Al3NP2 in Imm2; PBE (remark: doubtful: it includes the strain energy of another functional's geometry); ΔEf -0.74 eV/atom
Ca3MgNb2O9 in P3c1; r²SCAN; density 4.33 g/cm^3; energy above the lowest-energy combination of other phases 25 meV/atom; cohesive energy per atom 6.29 eV/atom
Rb2PtI6 in Fm-3m; r²SCAN+rVV10; atomic volume 38.8 A^3/atom; vs measured: volume = 39.20 Å³/atom (diffraction)
La2SbTe in R-3m; PBEsol; total magnetic moment per atom 0.00 μB per atom
Cs3PO4 in Imm2, gap: HSE06, wavelength: 589, thickness: 500; an independent-particle absorption spectrum (r²SCAN, shifted to HSE06's gap); Abbe number 54.7
4H-carborundum, +1% uniaxial strain along [0001]; PBE; static k value 10.6; vs measured: SiC (4H, P63mc): static permittivity = 10 (298 K, undoped)
ScGaAl2N4 in I-4; PBEsol; atomic volume 11.6 A^3/atom
Li in Im-3m, -1.5% biaxial strain in the (001) plane; PBEsol; ρab (phonon-limited, 300 K) 11.34 μΩ-cm; c-axis electron-phonon resistivity at 300 K 10.72 μΩ-cm; electron-phonon mass enhancement parameter λ 0.465; electron MFP at 300 K 11.32 nm; vs measured: unstrained Li (Im-3m): resistivity = 8.55 μΩ cm (DC), resistivity = 8.6 μΩ cm (293 K); unstrained Li (phase not stated): electron–phonon coupling constant = 0.4 (recommended thermodynamic lambda)
blue gold (AuIn2); WC; density of states within about 0.2 eV of the Fermi energy 0.344 states/eV per atom; Fermi velocity averaged over the Fermi surface 11.70 10⁵ m/s
Sc2PtAu in P4/mmm, wavelength: 633, thickness: 10; PBEsol, for the best-conducting or the mean polarisation (remark: above a zero of ε1 at 2.41 eV that is too damped to count); lowest plasmon energy for the electric field along the most conductive direction or averaged over directions 11.60 eV
Na4I3Br in Pm-3m; LDA; atomic volume 29.2 A^3/atom
half-Heusler titanium nickel stannide, at 2.5 GPa; GW (G0W0 from PBE); calculated Eg (direct) 1.639 eV
LuCuP2Se6 in P21; r²SCAN+rVV10; calculated electronic band gap 1.81 eV
ZrAl4C4 in R3m; r²SCAN; atomic volume 11.8 A^3/atom
CoAl3 in P4/mmm; EAM (force field); frequency of the lowest Γ-point optical mode (negative values denote imaginary frequencies) 134.4 cm-1
InAlSb2 in P-4m2; LDA; mh* (harmonic average over directions) 0.062 m0